{"compound": "Bi4Ge3O12", "space_group": "I4/mmm", "observed": "Bi4Ge3O12 (eulytite, I-43d): band gap 4.1 eV (298 K, approximate)", "method": "HSE06+D3(BJ)", "calculated bandgap [eV]": 2.5}
{"compound": "CsTl(BH4)2", "space_group": "R-3m", "method": "hybrid DFT (HSE06)", "calculated bandgap [eV]": 5.6}
{"compound": "K2MgPu2Se6", "space_group": "C2/m", "method": "hybrid DFT (HSE06)", "calculated bandgap [eV]": 1.3}
{"compound": "LaPaSe4", "space_group": "P4/mmm", "method": "hybrid DFT (HSE06)", "calculated bandgap [eV]": 0.8}
{"compound": "Cs2HgSiTe4", "space_group": "I-42m", "method": "hybrid DFT (HSE06)", "calculated bandgap [eV]": 1.6}
{"compound": "WTiMo2Te8", "space_group": "Pmm2", "method": "DFT (r2SCAN)", "calculated bandgap [eV]": 0.0}
{"compound": "MgCrP2O7", "space_group": "P2_1/c", "method": "hybrid DFT (HSE06)", "calculated bandgap [eV]": 4.1}
{"compound": "orthorhombic Bi2SiO5", "space_group": "Cmc2_1", "method": "DFT-LDA", "calculated bandgap [eV]": 2.7}
{"compound": "TbMoO4Cl", "space_group": "C2/m", "method": "hybrid DFT (HSE06)", "remark": "4f levels left out", "calculated bandgap [eV]": 3.8}
{"compound": "Nb5Cu", "space_group": "P4/mmm", "method": "TM", "calculated bandgap [eV]": 0.0}
{"compound": "Hg6Zn4Se2TeS7", "space_group": "Pm", "system": "with the lattice vectors of Cd6Zn4Se2TeS7", "method": "DFT (r2SCAN)", "calculated bandgap [eV]": 0.0}
{"compound": "Ba3Cu3Sc3InO12", "space_group": "I222", "method": "DFT (r2SCAN)", "calculated bandgap [eV]": 1.2}
{"compound": "WRu", "space_group": "Cmmm", "observed": "WRu (phase not stated): band gap 0 eV (a metal, no gap)", "method": "r2SCAN+SOC", "calculated bandgap [eV]": 0.0}
{"compound": "Ca2YSnN", "space_group": "P4/mmm", "method": "DFT (r2SCAN)", "calculated bandgap [eV]": 0.0}
{"compound": "wurtzite BeO", "system": "-2.25% [0001] uniaxial strain", "observed": "unstrained BeO (wurtzite, P63mc): band gap 10.6 eV", "method": "hybrid DFT (HSE06)", "calculated bandgap [eV]": 9.6}
{"compound": "Ag2Cu(SeO3)2", "space_group": "C2/m", "method": "r2SCAN+rVV10", "calculated bandgap [eV]": 1.1}